Calculated properties

compound, symmetry, case, theory, result, experimental value
cubic BTO, "Pm-3m, cubic", -, rigid-ion Morse (force field), volume 12.8 Å³/atom, volume 12.86 Å³/atom (diffraction)
cubic lutetium niobate, "F-43m, cubic", -, DFT-r2SCAN, formation energy -3.13 eV/atom, -
Ba2HfTe4, P21/m, -, r²SCAN+rVV10, energy above hull 81 meV/atom; cohesive energy 4.57 eV/atom; density 5.77 g/cm³; formation energy with spin-orbit coupling -1.544 eV/atom, -
Cd2SeS, P3m1, "S on Cd's site, site 1b at 1/3 2/3 0.48", r²SCAN+rVV10 with HSE06 band edges, transition level above valence band (-1/-2) 1.50 eV; transition level below conduction band (-1/-2) 0.23 eV, -